{"formula": "Ti2Ni2SiGe", "sg": "P21/m", "case": "2 + 2 superlattice", "xc": "r2SCAN", "cell volume per atom [Å3/atom]": 13.3}
{"formula": "rhombohedral Hg5Se2Te3", "sg": "No. 160", "case": "+0.75% uniaxial strain along [1-100]", "xc": "r2SCAN", "cell volume per atom [Å3/atom]": 33.1}
{"formula": "zinc-blende iron mononitride", "sg": "No. 216", "experiment": "volume = 9.99 Å³/atom (diffraction)", "xc": "PBEsol", "cell volume per atom [Å3/atom]": 9.1}
{"formula": "Y4Rh3Zn", "sg": "Pmmm", "xc": "r2SCAN", "cell volume per atom [Å3/atom]": 20.5}
{"formula": "cubic NaCaCdSb", "sg": "No. 216", "xc": "PBEsol+D3(BJ)", "cell volume per atom [Å3/atom]": 24.6}
{"formula": "orthorhombic Co6Zn3SnPb2", "sg": "No. 71", "xc": "r2SCAN", "cell volume per atom [Å3/atom]": 13.8}
{"formula": "tetragonal MnAg3Zn4", "sg": "No. 123", "xc": "r2SCAN", "cell volume per atom [Å3/atom]": 15.3}
{"formula": "hexagonal Y2PdSb2", "sg": "No. 186", "xc": "r2SCAN+rVV10", "cell volume per atom [Å3/atom]": 25.2}
{"formula": "tetragonal Ba2AgCuTe2F2", "sg": "No. 115", "case": "at 4 GPa", "xc": "SevenNet-l3i5 (machine-learned potential)", "cell volume per atom [Å3/atom]": 22.7}
{"formula": "orthorhombic AuCu4InSn2", "sg": "No. 25", "xc": "r2SCAN", "cell volume per atom [Å3/atom]": 18.1}
{"formula": "trigonal NaCuNpBr6", "sg": "No. 163", "xc": "r2SCAN+U+rVV10", "cell volume per atom [Å3/atom]": 29.2}
{"formula": "hexagonal NiNb3Se6", "sg": "No. 182", "xc": "r2SCAN", "cell volume per atom [Å3/atom]": 19.9}